PBEsol predicts that monoclinic ordered In$_{0.4}$Al$_{0.6}$P$_{0.8}$Sb$_{0.2}$ in Cm has a lowest zone-center optical phonon frequency (negative if imaginary) of 54.27 cm-1. PBEsol gives alpha-GeTe in R3m a lowest zone-center optical phonon frequency (negative if imaginary) of 80.46 cm-1, a lattice thermal conductivity at 300 K, averaged over x, y and z of 3.954 W m⁻¹ K⁻¹, a lattice thermal conductivity perpendicular to the c axis at 300 K of 4.329 W m⁻¹ K⁻¹, a lattice thermal conductivity parallel to c (300 K) of 3.204 W m⁻¹ K⁻¹ and an isotopically pure lattice thermal conductivity κ$_{pure}$ at 300 K, averaged over x, y and z of 4.040 W m⁻¹ K⁻¹. In experiments on GeTe (R3m), the thermal conductivity is 4.4 W/(m K), the thermal conductivity is 7 W/(m K) (300 K) and the thermal conductivity is 3 W/(m K) (1e+21 carriers per cm³, 300 K, lattice part, pristine, p-type). r2SCAN predicts that hexagonal delafossite ScCuO$_{2}$ (+2% strain along [0001], no Poisson relaxation) has a lowest zone-center optical phonon frequency (negative if imaginary) of 62.00 cm-1, an average electronic part of the relative permittivity of 5.463, a long-wavelength index of refraction (isotropic average) of 2.337 and a signed birefringence (n$_{ε}$ − n$_{ω}$) of -0.172. r2SCAN gives w-BN in P63mc a lowest zone-center optical phonon frequency (negative if imaginary) of 487.3 cm-1, an average electronic part of the relative permittivity of 4.462, a long-wavelength index of refraction (isotropic average) of 2.112 and a signed birefringence (n$_{ε}$ − n$_{ω}$) of 0.036. In experiments on BN (cubic, F-43m), the electronic permittivity is 4.5 (300 K). In experiments on BN (hexagonal layered (hBN), P63/mmc), the size of the birefringence is 0.9 (single crystal, at 250 nm, optically negative, imaging spectroscopic ellipsometry). In experiments on BN (phase not stated), the refractive index is 2.117 (at 589 nm, cation coordination 4, mean if anisotropic). PBEsol predicts that tetragonal HfZrZnIn in I4/mmm has a lowest zone-center optical phonon frequency (negative if imaginary) of 75.24 cm-1. MACE-MPA-0 (machine-learned potential) predicts that MgCdZn2Se2S2 in C2 (-0.75% biaxial strain in the (001) plane) has a lowest zone-center optical phonon frequency (negative if imaginary) of 62.61 cm-1. r²SCAN+rVV10 predicts that trigonal BSe in P$\bar{3}$m1 has a lowest zone-center optical phonon frequency (negative if imaginary) of 131.2 cm-1, a lattice thermal conductivity at 300 K, averaged over x, y and z of 74.57 W m⁻¹ K⁻¹, a lattice thermal conductivity perpendicular to the c axis at 300 K of 110.4 W m⁻¹ K⁻¹ and an isotopically pure lattice thermal conductivity κ$_{pure}$ at 300 K, averaged over x, y and z of 148.3 W m⁻¹ K⁻¹. r2SCAN predicts that tetragonal ordered Ga$_{0.5}$Al$_{0.5}$N in P4/nmm (at 2 gigapascals) has a lowest zone-center optical phonon frequency (negative if imaginary) of 163.4 cm-1, a lattice thermal conductivity at 300 K, averaged over x, y and z of 22.17 W m⁻¹ K⁻¹, a lattice thermal conductivity perpendicular to the c axis at 300 K of 24.27 W m⁻¹ K⁻¹, a lattice thermal conductivity parallel to c (300 K) of 17.97 W m⁻¹ K⁻¹ and an isotopically pure lattice thermal conductivity κ$_{pure}$ at 300 K, averaged over x, y and z of 22.31 W m⁻¹ K⁻¹. rVV10 predicts that Sc2GeSb2Te7 in P-3m1 (+2% biaxial strain in the (0001) plane, other dimensions held) has a lowest zone-center optical phonon frequency (negative if imaginary) of -28.59 cm-1. GFN1-xTB (tight binding) gives SiGe4C in P3m1 (at 6 GPa) a lowest zone-center optical phonon frequency (negative if imaginary) of 35.26 cm-1. r2SCAN predicts that tetragonal La$_{2}$Cr$_{2}$O$_{3}$S$_{2}$ in I4/mmm (remark: not the ground state) has a lowest zone-center optical phonon frequency (negative if imaginary) of 65.27 cm-1. MACE-MPA-0 (machine-learned potential) predicts that rhombohedral BaRhZn$_{2}$ in R$\bar{3}$m has a lowest zone-center optical phonon frequency (negative if imaginary) of 42.67 cm-1. MEAM (force field) predicts that tetragonal CrCo$_{5}$ in P4/mmm has a lowest zone-center optical phonon frequency (negative if imaginary) of 79.81 cm-1. PET-OMAD-S (machine-learned potential) gives trigonal Cs$_{2}$CoS$_{2}$F in P$\bar{3}$m1 a lowest zone-center optical phonon frequency (negative if imaginary) of 50.70 cm-1. PET-OMat-S (machine-learned potential) predicts that tetragonal Ag$_{2}$ScSn in P4/mmm has a lowest zone-center optical phonon frequency (negative if imaginary) of 72.51 cm-1. PBEsol gives trigonal Zn$_{3}$SSe$_{2}$ in P3m1 a lowest zone-center optical phonon frequency (negative if imaginary) of 33.64 cm-1, a lattice thermal conductivity at 300 K, averaged over x, y and z of 13.63 W m⁻¹ K⁻¹, a lattice thermal conductivity perpendicular to the c axis at 300 K of 14.94 W m⁻¹ K⁻¹ and an isotopically pure lattice thermal conductivity κ$_{pure}$ at 300 K, averaged over x, y and z of 14.18 W m⁻¹ K⁻¹. MACE-MPA-0 (machine-learned potential) gives monoclinic Cs$_{2}$CaCd$_{2}$S$_{4}$ in C2/m a lowest zone-center optical phonon frequency (negative if imaginary) of 38.50 cm-1. PET-OMat-S (machine-learned potential) gives Ti2InSi in P4/mmm a lowest zone-center optical phonon frequency (negative if imaginary) of 103.4 cm-1. PET-OMat-S (machine-learned potential) predicts that rhombohedral ZnBiAsSe in R3m (in the unit cell of ZnInAsSe) has a lowest zone-center optical phonon frequency (negative if imaginary) of 18.96 cm-1. r²SCAN+D3(BJ) predicts that monoclinic Li$_{2}$BiSbTe$_{4}$ in P2/m has a lowest zone-center optical phonon frequency (negative if imaginary) of 33.58 cm-1. PBEsol gives titanite-type CaGe$_{2}$O$_{5}$ in C2/c (uniaxial [010] strain of -3%) a lowest zone-center optical phonon frequency (negative if imaginary) of 81.94 cm-1, an average electronic part of the relative permittivity of 3.856 and a long-wavelength index of refraction (isotropic average) of 1.964. HSE06 predicts that rhombohedral ordered LuTe$_{0.5}$S$_{0.5}$ in R3m has a lowest zone-center optical phonon frequency (negative if imaginary) of 100.1 cm-1. r²SCAN+rVV10 predicts that trigonal TaWSe$_{2}$Te$_{2}$ in P3m1 has a lowest zone-center optical phonon frequency (negative if imaginary) of 19.19 cm-1. r2SCAN predicts that RbAlTe2 in I4/mcm has a lowest zone-center optical phonon frequency (negative if imaginary) of 52.89 cm-1, a lattice thermal conductivity at 300 K, averaged over x, y and z of 1.700 W m⁻¹ K⁻¹, a lattice thermal conductivity perpendicular to the c axis at 300 K of 0.788 W m⁻¹ K⁻¹, a lattice thermal conductivity parallel to c (300 K) of 3.525 W m⁻¹ K⁻¹ and an isotopically pure lattice thermal conductivity κ$_{pure}$ at 300 K, averaged over x, y and z of 1.720 W m⁻¹ K⁻¹.